Computed values

r²SCAN run on Mg3MnNi2 (space group Fd-3m) finished: isochoric heat capacity (50 K) = 22.8 J/(mol K), isochoric heat capacity (100 K) = 78.6 J/(mol K), isochoric heat capacity (200 K) = 124.8 J/(mol K), isochoric heat capacity (298 K) = 137.4 J/(mol K), isochoric heat capacity (600 K) = 146.4 J/(mol K), isochoric heat capacity (1000 K) = 148.8 J/(mol K)
r²SCAN run on Li4 O5 Se1 (space group C2/c) finished: isochoric heat capacity (50 K) = 12 J/(mol K), isochoric heat capacity (100 K) = 48 J/(mol K), isochoric heat capacity (200 K) = 126 J/(mol K), isochoric heat capacity (298 K) = 174 J/(mol K), isochoric heat capacity (600 K) = 226 J/(mol K), isochoric heat capacity (1000 K) = 240 J/(mol K)
r²SCAN run on lanthanum yttrium silver sulfide (La2YAgS5) (space group Cmc21) finished: isochoric heat capacity (50 K) = 68.4 J/(mol K), isochoric heat capacity (100 K) = 138.6 J/(mol K), isochoric heat capacity (200 K) = 194.4 J/(mol K), isochoric heat capacity (298 K) = 209.7 J/(mol K), isochoric heat capacity (600 K) = 220.5 J/(mol K), isochoric heat capacity (1000 K) = 223.2 J/(mol K)
r²SCAN run on lithium cerium nitride (Li2CeN2) (space group P-3m1) finished: isochoric heat capacity (50 K) = 11.0 J/(mol K), isochoric heat capacity (100 K) = 36.0 J/(mol K), isochoric heat capacity (200 K) = 78.0 J/(mol K), isochoric heat capacity (298 K) = 98.5 J/(mol K), isochoric heat capacity (600 K) = 117.0 J/(mol K), isochoric heat capacity (1000 K) = 122.0 J/(mol K)
r²SCAN+rVV10 run on Br1 Cl3 Cu1 Ga1 (space group P1) finished: isochoric heat capacity (50 K) = 60.6 J/(mol K), isochoric heat capacity (100 K) = 99.0 J/(mol K), isochoric heat capacity (200 K) = 130.2 J/(mol K), isochoric heat capacity (298 K) = 139.8 J/(mol K), isochoric heat capacity (600 K) = 147.0 J/(mol K), isochoric heat capacity (1000 K) = 148.8 J/(mol K)
r²SCAN+rVV10 run on ZnInGaTe4 (space group I-4) finished: isochoric heat capacity (50 K) = 80.5 J/(mol K), isochoric heat capacity (100 K) = 133.0 J/(mol K), isochoric heat capacity (200 K) = 161.7 J/(mol K), isochoric heat capacity (298 K) = 168.7 J/(mol K), isochoric heat capacity (600 K) = 172.9 J/(mol K), isochoric heat capacity (1000 K) = 174.3 J/(mol K)
r²SCAN run on LiSiBO4 (space group I-4) finished: isochoric heat capacity (50 K) = 5.6 J/(mol K), isochoric heat capacity (100 K) = 25.2 J/(mol K), isochoric heat capacity (200 K) = 67.2 J/(mol K), isochoric heat capacity (298 K) = 98.0 J/(mol K), isochoric heat capacity (600 K) = 144.9 J/(mol K), isochoric heat capacity (1000 K) = 162.4 J/(mol K)
r²SCAN run on Eu4 F1 Na5 O16 Si4 (space group I-4) finished: isochoric heat capacity (50 K) = 114 J/(mol K), isochoric heat capacity (100 K) = 282 J/(mol K), isochoric heat capacity (200 K) = 468 J/(mol K), isochoric heat capacity (298 K) = 564 J/(mol K), isochoric heat capacity (600 K) = 681 J/(mol K), isochoric heat capacity (1000 K) = 723 J/(mol K)
r²SCAN+rVV10 run on cesium lithium plutonium iodide (Cs2LiPuI6) (space group C2/m) finished: isochoric heat capacity (50 K) = 175 J/(mol K), isochoric heat capacity (100 K) = 220 J/(mol K), isochoric heat capacity (200 K) = 241 J/(mol K), isochoric heat capacity (298 K) = 245 J/(mol K), isochoric heat capacity (600 K) = 248 J/(mol K), isochoric heat capacity (1000 K) = 249 J/(mol K)
r²SCAN run on thallium tantalum tungsten oxide (TlTaWO6) (space group Ima2) finished: isochoric heat capacity (50 K) = 46.8 J/(mol K), isochoric heat capacity (100 K) = 86.4 J/(mol K), isochoric heat capacity (200 K) = 142.2 J/(mol K), isochoric heat capacity (298 K) = 172.8 J/(mol K), isochoric heat capacity (600 K) = 207.0 J/(mol K), isochoric heat capacity (1000 K) = 217.8 J/(mol K)
r²SCAN run on potassium europium double molybdate (KEuMo2O8) (space group P-1) finished: isochoric heat capacity (50 K) = 52 J/(mol K), isochoric heat capacity (100 K) = 119 J/(mol K), isochoric heat capacity (200 K) = 191 J/(mol K), isochoric heat capacity (298 K) = 229 J/(mol K), isochoric heat capacity (600 K) = 275 J/(mol K), isochoric heat capacity (1000 K) = 289 J/(mol K)
r²SCAN run on barium tantalum oxide (Ba2TaO4) (space group I4/mmm) finished: isochoric heat capacity (50 K) = 37.1 J/(mol K), isochoric heat capacity (100 K) = 80.5 J/(mol K), isochoric heat capacity (200 K) = 128.1 J/(mol K), isochoric heat capacity (298 K) = 149.1 J/(mol K), isochoric heat capacity (600 K) = 167.3 J/(mol K), isochoric heat capacity (1000 K) = 171.5 J/(mol K)
r²SCAN+rVV10 run on intermetallic CsRb2Bi (space group Fm-3m) finished: isochoric heat capacity (50 K) = 80.0 J/(mol K), isochoric heat capacity (100 K) = 94.0 J/(mol K), isochoric heat capacity (200 K) = 98.4 J/(mol K), isochoric heat capacity (298 K) = 99.2 J/(mol K), isochoric heat capacity (600 K) = 99.6 J/(mol K), isochoric heat capacity (1000 K) = 99.6 J/(mol K)
r²SCAN run on F5 Rb1 Se1 (space group Pnma) finished: isochoric heat capacity (50 K) = 53.9 J/(mol K), isochoric heat capacity (100 K) = 87.5 J/(mol K), isochoric heat capacity (200 K) = 129.5 J/(mol K), isochoric heat capacity (298 K) = 149.1 J/(mol K), isochoric heat capacity (600 K) = 167.3 J/(mol K), isochoric heat capacity (1000 K) = 171.5 J/(mol K)
r²SCAN run on BiSnSbO6 (space group P-31c) finished: isochoric heat capacity (50 K) = 33.3 J/(mol K), isochoric heat capacity (100 K) = 73.8 J/(mol K), isochoric heat capacity (200 K) = 136.8 J/(mol K), isochoric heat capacity (298 K) = 171.9 J/(mol K), isochoric heat capacity (600 K) = 208.8 J/(mol K), isochoric heat capacity (1000 K) = 218.7 J/(mol K)
r²SCAN+U run on cobalt fluoride (CoF2) (space group Pa-3) finished: isochoric heat capacity (50 K) = 9.6 J/(mol K), isochoric heat capacity (100 K) = 29.1 J/(mol K), isochoric heat capacity (200 K) = 54.0 J/(mol K), isochoric heat capacity (298 K) = 63.9 J/(mol K), isochoric heat capacity (600 K) = 71.7 J/(mol K), isochoric heat capacity (1000 K) = 73.8 J/(mol K) [observed: CoF2 (P42/mnm): heat capacity 68.8 J/(mol K) (single crystal, 298 K)]
r²SCAN+U run on barium titanium molybdenum oxide (Ba3Ti2MoO9) (space group C2/m) finished: isochoric heat capacity (50 K) = 50 J/(mol K), isochoric heat capacity (100 K) = 136 J/(mol K), isochoric heat capacity (200 K) = 252 J/(mol K), isochoric heat capacity (298 K) = 304 J/(mol K), isochoric heat capacity (600 K) = 354 J/(mol K), isochoric heat capacity (1000 K) = 366 J/(mol K)
r²SCAN+U run on B2 Co1 Ga1 O6 (space group R-3) finished: isochoric heat capacity (50 K) = 7 J/(mol K), isochoric heat capacity (100 K) = 36 J/(mol K), isochoric heat capacity (200 K) = 102 J/(mol K), isochoric heat capacity (298 K) = 145 J/(mol K), isochoric heat capacity (600 K) = 207 J/(mol K), isochoric heat capacity (1000 K) = 232 J/(mol K)
r²SCAN run on manganese scandium sulfide (MnSc2S4) (space group C2/m) finished: isochoric heat capacity (50 K) = 28.7 J/(mol K), isochoric heat capacity (100 K) = 86.1 J/(mol K), isochoric heat capacity (200 K) = 141.4 J/(mol K), isochoric heat capacity (298 K) = 158.2 J/(mol K), isochoric heat capacity (600 K) = 170.1 J/(mol K), isochoric heat capacity (1000 K) = 172.9 J/(mol K)
r²SCAN run on Al7BN8 (space group Cm) finished: isochoric heat capacity (50 K) = 6 J/(mol K), isochoric heat capacity (100 K) = 42 J/(mol K), isochoric heat capacity (200 K) = 147 J/(mol K), isochoric heat capacity (298 K) = 232 J/(mol K), isochoric heat capacity (600 K) = 342 J/(mol K), isochoric heat capacity (1000 K) = 376 J/(mol K)
r²SCAN run on Ge1 Li2 S4 Zn1 (space group Pc) finished: isochoric heat capacity (50 K) = 37.6 J/(mol K), isochoric heat capacity (100 K) = 86.4 J/(mol K), isochoric heat capacity (200 K) = 148.8 J/(mol K), isochoric heat capacity (298 K) = 172.8 J/(mol K), isochoric heat capacity (600 K) = 192.0 J/(mol K), isochoric heat capacity (1000 K) = 196.8 J/(mol K)
r²SCAN+U run on alpha-iron(II) sulfate (FeSO4) finished: isochoric heat capacity (50 K) = 15.0 J/(mol K), isochoric heat capacity (100 K) = 43.2 J/(mol K), isochoric heat capacity (200 K) = 76.8 J/(mol K), isochoric heat capacity (298 K) = 97.8 J/(mol K), isochoric heat capacity (600 K) = 128.4 J/(mol K), isochoric heat capacity (1000 K) = 141.0 J/(mol K) [observed: heat capacity 100.6 J/(mol K) (298.15 K, evaluated compilation)]
r²SCAN run on NaH2PO4·2H2O (space group P212121) finished: isochoric heat capacity (50 K) = 35 J/(mol K), isochoric heat capacity (100 K) = 83 J/(mol K), isochoric heat capacity (200 K) = 140 J/(mol K), isochoric heat capacity (298 K) = 179 J/(mol K), isochoric heat capacity (600 K) = 246 J/(mol K), isochoric heat capacity (1000 K) = 286 J/(mol K)
r²SCAN run on Ga5 P3 Se3 (space group Pmm2) finished: isochoric heat capacity (50 K) = 70 J/(mol K), isochoric heat capacity (100 K) = 146 J/(mol K), isochoric heat capacity (200 K) = 222 J/(mol K), isochoric heat capacity (298 K) = 248 J/(mol K), isochoric heat capacity (600 K) = 267 J/(mol K), isochoric heat capacity (1000 K) = 272 J/(mol K)